Calculated properties

Calculations on Fe4Sb5O13 (space group P-1, triclinic) with vdW-DF2 (remark: not the ground state) yield a maximum atom-resolved spin moment of 3.950 μB.

Calculations on CuFe4AlTe8 (space group P-42m) with hybrid DFT (HSE06) (remark: not the ground state) yield a maximum atom-resolved spin moment of 3.227 μB.

With DFT (r2SCAN), we obtain for a sheet of CrSCl (space group Pmmn, orthorhombic) (thickness 1 layer) a maximum atom-resolved spin moment of 3.042 μB.

With AM05, we obtain for Pt3Cr (space group P6_3/mmc, hexagonal) (moments aligned ↑↑↓↓) a maximum atom-resolved spin moment of 2.385 μB and a relative energy (ferromagnetic start = 0) of 19.21 meV per Cr atom. Measurements on Pt3Cr (Pm-3m) find an ordered moment of 2.88 μB (for Cr, polarized neutron diffraction).